Simulation summary

AlVTe2O8 [P21/c], on the r2SCAN+rVV10 structure
functional: PBEsol+DMFT at 600 K, paramagnetic
calculated E_gap: 2.6 eV
measured: band gap = 2.9 eV (UV-vis diffuse reflectance)